Computed values

compound	symmetry	system	expt.	functional	result
Ti5Co6Cu	Immm	-	-	r²SCAN	energy above the convex hull 25 meV/atom; E_coh 4.95 eV/atom; density of states at the Fermi level 0.40 per eV per atom; bare Sommerfeld coefficient 11.4 mJ/(mol K²); ρ 7.11 g/cm³
orthorhombic CuPb2P3	Imm2, #44	-	-	PET-OMAD-S (machine-learned potential)	lowest ω_opt(Γ) (< 0 if imaginary) 41.16 1/cm; mean coefficient of linear thermal expansion at T = 300 K 7.882 ppm/K; Grüneisen parameter at 300 K 0.899; molar heat capacity at constant pressure and 300 K 139.62 J/(mol K); entropy S at T = 298.15 K 225.42 J/(mol K)
La2Pd4AuGa3	P-4m2	-	-	r²SCAN	energy above the convex hull 43 meV/atom; E_coh 4.43 eV/atom; density of states at the Fermi level 0.59 per eV per atom; bare Sommerfeld coefficient 13.8 mJ/(mol K²); ρ 9.26 g/cm³; formation energy per atom including spin-orbit coupling -0.814 eV/atom
tetragonal Sc4FeCo3(100)	I4/mmm, #139	slab thickness = 4.3 Å	-	PBEsol+DMFT	γel 81.44 mJ/(mol K²)
orthorhombic Sr2NiRhSn4	Amm2, #38	-	-	r²SCAN	energy above the convex hull 15 meV/atom; E_coh 3.93 eV/atom; density of states at the Fermi level 0.40 per eV per atom; bare Sommerfeld coefficient 7.52 mJ/(mol K²); ρ 6.96 g/cm³; formation energy per atom including spin-orbit coupling -0.585 eV/atom
MnSe2O5	Pbcn	-	-	r2SCAN+U	isochoric heat capacity CV at T = 50 K 35.2 J/(mol K); isochoric heat capacity CV at T = 100 K 78.4 J/(mol K); isochoric heat capacity CV at T = 200 K 128.8 J/(mol K); isochoric heat capacity CV at T = 298 K 155.2 J/(mol K); isochoric heat capacity CV at T = 600 K 184.8 J/(mol K); isochoric heat capacity CV at T = 1000 K 193.6 J/(mol K)
Y5Si3C	P63/mcm	-	-	r²SCAN	energy above the convex hull 48 meV/atom; E_coh 5.41 eV/atom; density of states at the Fermi level 0.70 per eV per atom; bare Sommerfeld coefficient 14.94 mJ/(mol K²); ρ 4.49 g/cm³
L21 Ni2MnAl	-	-	-	r²SCAN	isobaric heat capacity at 300 K 93.2 J/(mol K); specific heat capacity at 300 K 0.468 J/g·K; molar electronic heat capacity Ce 1.6 J/(mol K)
orthorhombic BaCo2As2	Fmmm, #69	-	BaCo2As2 (I4/mmm): Sommerfeld coefficient 44.4 mJ/(mol K²) (below 10 K, by relaxation calorimetry, on a single crystal)	PBEsol+DMFT	γel 21.325 mJ/(mol K²)
Y2Ni3IrSi4	P-4m2	-	-	r²SCAN	energy above the convex hull 0.0 meV/atom; E_coh 5.75 eV/atom; density of states at the Fermi level 0.43 per eV per atom; bare Sommerfeld coefficient 10.2 mJ/(mol K²); ρ 7.29 g/cm³; formation energy per atom including spin-orbit coupling -0.948 eV/atom
monoclinic La3Fe6Si2Ge	C2/m, #12	-	-	PBEsol+DMFT	γel 240.7 mJ/(mol K²)
rhombohedral GdCuO3	R-3c, #167	-	-	a learned potential, harmonic, at constant volume, without any electrons' part, on a structure that the potential relaxed and DFT didn't	harmonic heat capacity at 298 K by a learned potential 100.5 J/(mol K)
tetragonal Ti2Te	I4/mmm, #139	-	-	PBEsol+DMFT	γel 6.573 mJ/(mol K²)
tetragonal HfPtAu	P4/nmm, #129	-	-	r2SCAN, harmonic, at constant volume	harmonic heat capacity at 298 K by r2SCAN 73.2 J/(mol K)
NdNiAl	P-62m	-	-	r²SCAN	50 K vibrational entropy 12.0 J/(mol K); 100 K vibrational entropy 38.1 J/(mol K); 200 K vibrational entropy 79.2 J/(mol K); 298 K vibrational entropy 106.5 J/(mol K); 600 K vibrational entropy 157.2 J/(mol K); 1000 K vibrational entropy 195.0 J/(mol K)
orthorhombic LiSn2Br6	Pnnm, #58	-	-	r2SCAN+rVV10	energy above the convex hull 72 meV/atom; E_coh 2.89 eV/atom; density of states at the Fermi level 0.32 per eV per atom; bare Sommerfeld coefficient 6.75 mJ/(mol K²); ρ 4.36 g/cm³; formation energy per atom including spin-orbit coupling -0.941 eV/atom
orthorhombic Ni2PdO4	Cmmm, #65	-	-	r2SCAN+U	50 K vibrational entropy 4.9 J/(mol K); 100 K vibrational entropy 23.8 J/(mol K); 200 K vibrational entropy 74.9 J/(mol K); 298 K vibrational entropy 122.5 J/(mol K); 600 K vibrational entropy 227.5 J/(mol K); 1000 K vibrational entropy 312.2 J/(mol K)
rhombohedral Sc2GeN	R-3m, #166	-	-	r²SCAN	energy above the convex hull 115 meV/atom; E_coh 5.60 eV/atom; density of states at the Fermi level 0.26 per eV per atom; bare Sommerfeld coefficient 2.44 mJ/(mol K²); ρ 4.78 g/cm³
Pd7AgGe2	I4/mmm	-	-	r²SCAN	energy above the convex hull 33 meV/atom; E_coh 4.27 eV/atom; density of states at the Fermi level 0.31 per eV per atom; bare Sommerfeld coefficient 7.3 mJ/(mol K²); ρ 10.35 g/cm³
hexagonal Cr2InC	P6_3/mmc, #194	-	-	PBEsol+DMFT	γel 14.872 mJ/(mol K²)
tetragonal W5Mo4	I4/mmm, #139	-	-	r²SCAN	energy above the convex hull 12 meV/atom; E_coh 6.92 eV/atom; density of states at the Fermi level 0.42 per eV per atom; bare Sommerfeld coefficient 8.91 mJ/(mol K²); ρ 15.22 g/cm³; formation energy per atom including spin-orbit coupling 0.013 eV/atom
orthorhombic Y7Al2Te2	Imm2, #44	-	-	r²SCAN	energy above the convex hull 22 meV/atom; E_coh 4.45 eV/atom; density of states at the Fermi level 0.46 per eV per atom; bare Sommerfeld coefficient 11.9 mJ/(mol K²); ρ 4.90 g/cm³; formation energy per atom including spin-orbit coupling -0.761 eV/atom
orthorhombic LaHfSi4C2N5	Cmc2_1, #36	-	-	r2SCAN, harmonic, at constant volume	harmonic heat capacity at 298 K by r2SCAN 200 J/(mol K)
hexagonal iron germanide (FeGe)	P6/mmm, #191	ε_[11-20] = +1.6%, uniaxial	FeGe (P213): Sommerfeld coefficient 10.6 mJ/(mol K²) (at low temperatures, from the heat capacity, on single crystals)	PBEsol+DMFT	γel 37.72 mJ/(mol K²)